First-principles data

[optPBE-vdW] Ag1 Co4 Ru2 in No. 160, lattice parameters set to Ru2Co4Cu values: computed energy band gap = 0.0 eV
[r2SCAN+U] Mg4CdZnNiO7 in R3m: atomic volume = 10 Å³/atom
[HSE] β-silicon nitride, H–O defect pair (H_{i}–O_{N}): metastable (2+/1+) defect level above the top of the valence band = 4.07 eV, metastable (2+/1+) defect level below the bottom of the conduction band = 1.70 eV, metastable (1-/2-) defect level above the top of the valence band = 4.73 eV, metastable (1-/2-) defect level below the bottom of the conduction band = 1.04 eV, metastable (2-/3-) defect level above the top of the valence band = 5.59 eV, metastable (2-/3-) defect level below the bottom of the conduction band = 0.19 eV
[r²SCAN] Ca1 In2 in No. 227: compression modulus = 46 GPa
[r2SCAN+rVV10] C6H8Cl2CuN4 in P-1: atomic volume = 10 Å³/atom [experiment: volume 10.61 Å³/atom (100 K, diffraction)]
[r²SCAN] Ag3(PO4)2 in P1: E_form = -1.3 eV/atom
[r2SCAN+U+rVV10] Ba8 Cu1 Mo3 O24 Y4 in No. 139: calculated density = 6.15 g/cc, decomposition energy (negative if stable) = 23 meV/atom
[optB88-vdW] Hf1 Pt2 Se3 Te3 in No. 8, 2D sheet, thickness of 2 layers (remark: doubtful: the gap is so narrow that the bands may be crossed or inverted): computed smallest direct gap = 0.443 eV
[r2SCAN + SOC] K2ZnCr4O14·2H2O in No. 2, hole carriers (remark: The holes are so heavy that they may hop rather than move in bands, which the calculation assumes): peak thermoelectric power factor per relaxation time at 300 K = 3.4 ×10¹⁰ W/(m K² s), peak thermoelectric power factor per relaxation time at 600 K = 4.5 ×10¹⁰ W/(m K² s), peak thermoelectric power factor per relaxation time at 900 K = 4.5 ×10¹⁰ W/(m K² s)
[r²SCAN] NiPd3Al4 in P4/mmm: Bader volume averaged over Ni sites = 18.1 Å3, Bader volume averaged over Pd sites = 21.5 Å3, Bader volume averaged over Al sites = 6.5 Å3
[r²SCAN] Ga1 In4 Ti5 in No. 123: elastic stiffness constant C11 = 195 GPa, elastic stiffness constant C12 = 51.7 GPa, elastic stiffness constant C13 = 65.6 GPa, elastic stiffness constant C33 = 156 GPa, elastic stiffness constant C44 = 81.1 GPa, elastic stiffness constant C66 = 38.5 GPa
[r²SCAN] Co2 Fe1 Ir1 in No. 123: resistivity–mean free path product along the worst axis = 7.32 ×10⁻¹⁶ Ω m², spin polarization of the current = 29 %
[r2SCAN with HSE06 band edges] BaCu2SnS4 (CBTS) in No. 152, Sn-site Fe (FeSn), in the growth regime where the defect forms most readily (remark: further charges may be stable): formation energy E_f of the defect with charge -1 for a Fermi level at the top of the valence band = 1.08 eV, formation energy E_f of the defect with charge -2 for a Fermi level at the top of the valence band = 2.98 eV, formation energy E_f of the defect with charge -3 for a Fermi level at the top of the valence band = 4.57 eV, formation energy E_f of the defect with charge -4 for a Fermi level at the top of the valence band = 6.88 eV
[r²SCAN] F6 Fr2 Tl1 Yb1 in No. 225: CBM effective mass = 48.00 m₀
[HSE] amorphous Hf16.67Si16.67O66.67, Hf-site Fe (FeHf), mean value for the sites sampled (remark: this method missed its lab check; a learned potential made the glass): vertical level position in the gap measured from EV, charge change +1 to 0 = 3.61 eV, vertical CTL (+1 → 0) depth from the CBM = 2.34 eV, vertical level position in the gap measured from EV, charge change 0 to -1 = 3.11 eV, vertical CTL (0 → -1) depth from the CBM = 2.81 eV, vertical level position in the gap measured from EV, charge change -1 to -2 = 5.08 eV, vertical CTL (-1 → -2) depth from the CBM = 0.86 eV
[r²SCAN] MnNb3Se6 in P6322, neutral Se vacancy, Se-rich: formation energy before relaxation = 3.57 eV, change in total magnetic moment = -0.5 μB
[HSE] Cd1 Cu4 S8 Sn2 Zn1 (102) surface in No. 111, terminated by a half-occupied layer of S, with Cu2CdSnS4 beneath, from the bulk band edges: E_vac − E_CBM = 4.8 eV
[r²SCAN] BiP4O12 in C2/c: root-mean-square displacement of Bi along one axis at 298 K = 0.080 Å, root-mean-square displacement of P along one axis at 298 K = 0.082 Å, root-mean-square displacement of O along one axis at 298 K = 0.107 Å
[HSE] Sr3Pt2O6 in C2/c: computed smallest direct band-gap energy Eg,dir = 3.60 eV, computed Eg^SOC = 3.55 eV, computed min. direct gap (incl. SOC) = 3.55 eV
[r2SCAN+rVV10] Dy2O2Te(101) on RbLuO2(10-14), fit 3: separation work = 1.06 J/m^2, minimum interfacial distance = 2.19 Å, interface dipole potential = 1.24 eV
[r²SCAN] Au3 Bi1 Ca2 Ga4 in No. 115: unscreened Drude plasma frequency ħω_p = 4.56 eV, minimum Drude plasma frequency over polarization directions = 3.37 eV, energy of the lowest-lying plasmon = 12.43 eV, plasmonic quality factor −ε1/ε2 at 633 nm = 0.42, solar absorptance αs (opaque) = 35 %, luminous transmittance of a 10 nm thick film = 25 %
[r²SCAN] kesterite copper zinc silicon selenide, T = 300 K: κL = 4.8 W/(m·K), isotopically pure lattice thermal conductivity = 4.9 W/(m·K), κph with boundary scattering for 100 nm grains = 2.2 W/(m·K), lattice thermal diffusivity (D_lat) = 2.6 mm²/s, CV/V = 1.82 MJ/(m³ K), anharmonic phonon linewidth as a percentage of phonon frequency (weighted by heat capacity) = 2.3
[HSE] As1 Cs5 Cu1 Sb1 in No. 160: harmonic mean of the directional hole effective masses = 0.887 m₀, excess enthalpy over a mechanical mixture of R-3m Cs5CuSb2 and R-3m Cs5CuAs2 = 0.249 meV/atom
[HSE] Cs1 H4 Pd1 Rb1 in No. 118 (remark: doubtful): harmonic mean of the directional hole effective masses = 8.982 m₀
[DFT-LDA] Bi1 Sb1 Sc2 in No. 194, pressure: 4 GPa: lowest q = 0 optical phonon frequency ν_opt (minus sign if imaginary) = 64.98 cm^-1
[Boltzmann equation in r2SCAN] magnesium aluminate spinel: r2SCAN BTE coherent share of κ_lat at 300 K = 3.38 %, max/min LTC anisotropy at 300 K (DFT-r2SCAN + BTE) = 1.00, lowest principal lattice thermal conductivity at 300 K from the phonon Boltzmann equation with r2SCAN force constants = 35.83 W/(m·K), average phonon linewidth-to-frequency ratio at 300 K from the Boltzmann transport equation with r2SCAN = 0.77 %, lattice thermal conductivity (κxx + κyy + κzz)/3 at 300 K in r2SCAN = 35.8 W/(m·K) [experiment: thermal conductivity 15 W/(m K) (ceramic)]
[PET-OMat-S (machine-learned potential)] Ta3 Ti2 W3 in No. 71: atomic volume = 17 Å³/atom
[r²SCAN] Ca1 La2 Mg6 in No. 191: reflectivity for light of wavelength 450 nm = 62 %, reflectivity for light of wavelength 550 nm = 74 %, reflectivity for light of wavelength 633 nm = 71 %, reflectivity for light of wavelength 650 nm = 69 %
[r2SCAN+U] CaCuGe2O6 in C2/c: saturation magnetisation μ_0M_s = 0.089 T
[r2SCAN+rVV10] Co5 Pt1 Se12 in No. 12: density of states at the Fermi level = 0.56 per eV per atom
[rev-vdW-DF2] Ge1 Ni10 Sn1 in No. 12: density of states within about 0.4 eV of the Fermi energy = 1.300 states/eV per atom, spin polarization near the Fermi level = -17.79 %, highest spin moment of any atom = 0.204 μB
[HSE] CoNi7 in Fm-3m, on the lattice of CoIr7: magnetic moment = 1.1 μ_B/atom